[r2SCAN] TlPr₂MnTe₅ (C2/m): average volume per atom = 36.0 A^3/atom
[r2SCAN] Tl₃V₅O₁₄ (P31m): average volume per atom = 15.4 A^3/atom [measured: volume 15.29 Å³/atom (296 K, diffraction)]
[r²SCAN+rVV10] Hf2Se3 (Cc): average volume per atom = 22.2 A^3/atom
[r²SCAN+rVV10] Co2FeRuS5 (C2/m): average volume per atom = 16.5 A^3/atom
[r2SCAN] Nb₂V₄MoMn (Cmmm): average volume per atom = 14.4 A^3/atom
[r2SCAN] Sr2YVO6 (C2/m): average volume per atom = 13.2 A^3/atom
[r²SCAN+rVV10] Ta₄BC (P4/mbm): average volume per atom = 13.1 A^3/atom
[r2SCAN] Sr₃PdIn₂ (Pnma): average volume per atom = 34.0 A^3/atom
[r2SCAN] Ag₂CdGeTe₂Se₂ (C2): average volume per atom = 29.2 A^3/atom
[r2SCAN] ScNb₂Pd₉ (I4/mmm): average volume per atom = 15.5 A^3/atom
[r2SCAN] BaLaAu4 (I-4m2): average volume per atom = 27.0 A^3/atom
[r2SCAN] SmPtSn (Pnma): average volume per atom = 22.6 A^3/atom